Computed values

Sn2AuAgBa [I-4m2, #119]
functional: r2SCAN meta-GGA
states at the Fermi level: 0.35 per eV per atom

TaHfO3N [P21, #4]
functional: HSE06 hybrid DFT
theoretical least direct gap: 4.25 eV
theoretical band gap with spin-orbit coupling: 4.16 eV
theoretical least direct gap with spin-orbit coupling: 4.24 eV
lab value: Ta0.5Hf0.5N0.5O1.5 (alloy, P21/c): smallest direct gap 2.66 eV (diffuse reflectance), band gap 2.27 eV (diffuse reflectance)